Simulation summary

We ran HSE06+D3 on KSnAs in R3m and found that its net magnetization is 0.0 Bohr magnetons per atom.
We ran HSE06 on HfNBr in Pmmn and found that its calculated E_gap is 3.2 eV.
We ran r2SCAN on Ac3RhIr2Sn3 in P-62m and found that its enthalpy of formation is -0.8 eV per atom.
We ran r2SCAN on elpasolite Rb2NaYF6 and found that its centre of gravity of the occupied Rb p-orbital PDOS is -6.92 eV.
We ran PBE+D3(BJ) on trigonal Se ((0001) in-plane biaxial strain of +1%) (remark: doubtful) and found that its ε_s is 24. Measurements on unstrained Se (trigonal, P3121) find a static permittivity of 8.5.
When AlB2-type ThAl2 is calculated with r2SCAN, harmonic, the softest optical mode frequency at the Γ point (r2SCAN, negative for an unstable mode) is 148 1/cm, the r2SCAN wavenumber of the highest optical mode at Γ excluding the non-analytical term is 398 1/cm, the min. cell-doubling phonon freq. (r2SCAN, imaginary as negative) is 56 1/cm, the frequency of the leading phonon instability in r²SCAN (negative, 0 if no mode is unstable) is 0 1/cm, the highest frequency in the r²SCAN phonon dispersion is 412 1/cm and the average phonon frequency ⟨ω⟩ calculated with r2SCAN is 204 1/cm.
We ran HSE06 on RuSbAs in Pmn2_1 and found that its calculated direct band gap is 1.18 eV.
We ran r2SCAN+rVV10 on Cs3Ta(O2)4 in I-42m and found that its enthalpy of formation is -1.6 eV per atom.
When YRh3B2 in P6/mmm is calculated with r2SCAN, the volumetric mass density is 8.87 g/cm3, the E_hull (compound itself excluded from the hull) is 2 meV/atom, the cohesion energy is 6.24 eV per atom and the electronic density of states at the Fermi level N(E_F) is 0.36 per eV per atom.
When ScS in P6_3/mmc is calculated with r2SCAN+rVV10, the cell volume per atom is 18 Å^3/atom. In the lab, ScS (Fm-3m) shows a volume of 17.23 Å³/atom (diffraction).
We ran r2SCAN+rVV10 on CsIO3 in I-43m and found that its largest principal effective mass of holes is 0.62 m0, its splitting between the top two valence bands at the VBM is 0.88 eV, its smallest splitting between the lowest and next conduction bands near the conduction band minimum is 0.00 eV, its minimum energy spacing between the highest and second-highest valence bands near the band edge is 0.77 eV, its energy separation between the CBM and the opposite-spin conduction band edge is 0.00 eV and its magnitude of the exchange splitting of the valence band edge is 0.00 eV.
When LaCoO3 in R-3c is calculated with r2SCAN+U, the volumetric mass density is 7.32 g/cm3 and the E_hull (compound itself excluded from the hull) is -28 meV/atom. Experiment gives LaCoO3 (R-3c) a density of 7280 kg/m³ (298 K, theoretical density from lattice constants).
When hexagonal TiB2 is calculated with LDA, the electronic density of states near the Fermi level (within about 0.4 eV) is 0.137 states/eV per atom.
When GdCo(NH2)6 in R-3 is calculated with r2SCAN+rVV10 (remark: the magnetic order is undecided), the maximum magnetic moment on an individual atom is 6.91 Bohr magnetons, the magnetization is 0.55 T and the ferromagnetic stabilization energy relative to the lowest competing magnetic order is 0.0 meV per magnetic atom.
When L12 ScAl3 ((001) in-plane biaxial strain of +1.5%) is calculated with PBE, the calculated E_gap is 0.0 eV.
We ran PBE on RuIrAgCu in P3m1 and found that its calculated E_gap is 0.0 eV.
When β-HfMo2O8 is calculated with r2SCAN, the cell volume per atom is 13 Å^3/atom.
We ran r2SCAN on MgBeSi2N4 in Pmn2_1 and found that its net magnetization is 0.0 Bohr magnetons per atom.
We ran r2SCAN+rVV10 on Th2PbBiPo2 in P-4m2 and found that its cell volume per atom is 32 Å^3/atom.
When Li4PH in I4_1/a is calculated with r2SCAN, the cell volume per atom is 14 Å^3/atom.
When Be2TeSe in P-4m2 is calculated with vdW-DF-cx, the cell volume per atom is 20 Å^3/atom.
When TaMo2CN2 in P3m1 (fixed TaNb2CN2 cell) is calculated with PBEsol, the ρ_0λ along c is 23.63 10⁻¹⁶ Ω m².
We ran r2SCAN+U+rVV10 on CrV2Cl6 in Pc and found that its maximum magnetic moment on an individual atom is 3.48 Bohr magnetons, its magnetization is 0.00 T and its ferromagnetic stabilization energy relative to the lowest competing magnetic order is -83 meV per magnetic atom.
When a sheet of InTe (two layers, parallel, Te over Te) is calculated with LDA, the calculated lowest direct bandgap is 1.303 eV.
We ran HSE06 on K2PdAs2 in Cmcm and found that its calculated E_gap is 1.5 eV.
When EuZnAsF in P4/nmm is calculated with a learned potential, on slabs that it relaxed and DFT didn't, the average surface energy of the equilibrium crystal shape from slabs relaxed with a machine-learned potential rather than DFT is 0.67 J/m^2, the surface area share of the dominant form in the equilibrium morphology (slabs relaxed by ML potential, not DFT) is 94 %, the equilibrium crystal shape (ECS) flatness (slabs relaxed by ML potential, not DFT) is 1.25, the equilibrium crystal shape (ECS) elongation from MLFF-relaxed slabs without DFT relaxation is 1 and the equilibrium morphology sphericity (slabs optimised by ML potential, not by DFT) is 0.86.
When the BeH2 (100) surface in I-42d is calculated with r2SCAN, the specific surface energy is 0.4 J/m^2.
When Lu4S3Cl6 in P1 is calculated with PBE, the net magnetization is 0.0 Bohr magnetons per atom.
When ScAuC in P6_3mc is calculated with LAK, the electron effective mass is 0.33 m0.
When Lu2WO6 in Fddd is calculated with r2SCAN, the shear modulus of elasticity is 43 GPa and the elastic modulus (E) is 118 GPa.
We ran r2SCAN+rVV10 on BaPt3Zn5 in Cmcm and found that its net magnetization is 0.0 Bohr magnetons per atom.
When a free-standing 2D crystal of SnGeSe2 in Pmc2_1 (thickness 1 layer) is calculated with rVV10, the cleaving energy is 0.5 J/m^2.